Simulation summary

CdSrBaAs2 (Cmc2_1, no. 36), in the unit cell of BaSrMgAs2 by GGA-PBEsol (remark: doubtful) => one-third of the trace of the high-frequency dielectric tensor 11.04, isotropically averaged refractive index n(λ → ∞) 3.322
RbClF6 (R-3m, no. 166) by GGA-PBEsol => one-third of the trace of the high-frequency dielectric tensor 2.391, isotropically averaged refractive index n(λ → ∞) 1.546, refractive index difference ne − no 0.035, lowest zone-center optical phonon frequency (negative if imaginary) -35.02 1/cm
HfMg2O4 (C2/m, no. 12) by N12 => one-third of the trace of the high-frequency dielectric tensor 3.248, isotropically averaged refractive index n(λ → ∞) 1.802
HfBaS3 (R-3c, no. 167) by GGA-PBEsol (remark: doubtful) => one-third of the trace of the high-frequency dielectric tensor 9.473, isotropically averaged refractive index n(λ → ∞) 3.078
KCN (Pnma, no. 62) by GGA-PBEsol => one-third of the trace of the high-frequency dielectric tensor 1.589, isotropically averaged refractive index n(λ → ∞) 1.260; vs measured: KCN (Fm-3m): refractive index 1.41 (single crystal, at 589 nm, 298 K)
K2H6GeO6 (R-3) by AM05 => one-third of the trace of the high-frequency dielectric tensor 2.767, isotropically averaged refractive index n(λ → ∞) 1.663, refractive index difference ne − no 0.026
TiAgNaRb2Se4 (C222, no. 21), at a pressure of 2 GPa by GGA-PBEsol (remark: doubtful) => one-third of the trace of the high-frequency dielectric tensor 5.149, isotropically averaged refractive index n(λ → ∞) 2.269
ScCuS2 (I-42d, no. 122) by r2SCAN+D3(BJ)-ATM => one-third of the trace of the high-frequency dielectric tensor 7.553, isotropically averaged refractive index n(λ → ∞) 2.748
SbInO3 (Pnma, no. 62) by GGA-PBEsol => one-third of the trace of the high-frequency dielectric tensor 6.266, isotropically averaged refractive index n(λ → ∞) 2.503
Mg2NaCsAs2 (P4mm, no. 99) by GGA-PBEsol (remark: doubtful) => one-third of the trace of the high-frequency dielectric tensor 7.878, isotropically averaged refractive index n(λ → ∞) 2.807
Rb2PI5 (I4mm, no. 107) by GGA-PBEsol => one-third of the trace of the high-frequency dielectric tensor 4.808, isotropically averaged refractive index n(λ → ∞) 2.193
Zn3BeS4 (P-43m, no. 215) by GGA-PBEsol => one-third of the trace of the high-frequency dielectric tensor 5.911, isotropically averaged refractive index n(λ → ∞) 2.431, refractive index difference ne − no 0.000
AlPS2Se2 (C2, no. 5) by N12 => one-third of the trace of the high-frequency dielectric tensor 5.505, isotropically averaged refractive index n(λ → ∞) 2.346
LiNa2Se3 (Cm, no. 8) by r2SCAN+D3(BJ)-ATM => one-third of the trace of the high-frequency dielectric tensor 4.982, isotropically averaged refractive index n(λ → ∞) 2.232
SnZn2O4 (Imma, no. 74) by r²SCAN (remark: doubtful) => one-third of the trace of the high-frequency dielectric tensor 4.798, isotropically averaged refractive index n(λ → ∞) 2.191; vs measured: SnZn2O4 (Fd-3m): electronic permittivity 4.06 (film, optical reflectance), refractive index 2